formula	symmetry	system	functional	remark	E_f [eV per atom]	experiment
orthorhombic CoAl2Se4	Pna21	-	r²SCAN+rVV10	-	-0.79	-
orthorhombic TiTa	Imma	-	DFT-HSE06	-	0.15	-
LiMnGe2O6	C2/c	-	r²SCAN+U	-	-2.01	-
orthorhombic Sr2Sb2O7	Cmcm	-	MACE-MPA-0 (machine-learned potential)	-	-2.19	-
hexagonal ZrTa2GaC2	P63mc	-	DFT-HSE06	doubtful: it includes the strain energy of another functional's geometry	-0.79	-
B2 ScPt	Pm-3m	-	DFT-PBE	-	-1.22	formation enthalpy = -209.6 kJ/mol
orthorhombic BaSrAu2Sn	Imm2	Imm2 site ordering, fraction of unlike pairs = 47%	DFT-PBEsol	-	-0.73	-
rhombohedral Th3PaC4	R-3m	-	DFT-r2SCAN	-	-0.47	-
C11H18Cl2N4OPdS	P-1	-	r²SCAN+rVV10	-	-0.18	-
monoclinic TiRh2	C2/m	-	MACE-MPA-0 (machine-learned potential)	-	-0.69	-
Ir3Te8	R-3	-	mBEEF	-	-0.30	-
orthorhombic CuAuAgIn	Pmm2	(1,1) superlattice	PET-OMAD-S (machine-learned potential)	-	-0.04	-
tetragonal CeCu2NpO2S2	P4mm	-	DFT-r2SCAN	-	-2.13	-
orthorhombic ZnInNO	Pmc21	-	DFT (LDA)	-	-1.01	-
orthorhombic K2Ni3S4	Fmmm	-	DFT-r2SCAN	-	-0.87	-
trigonal BiW2S4Cl3	P312	-	DFT-r2SCAN	-	-0.97	-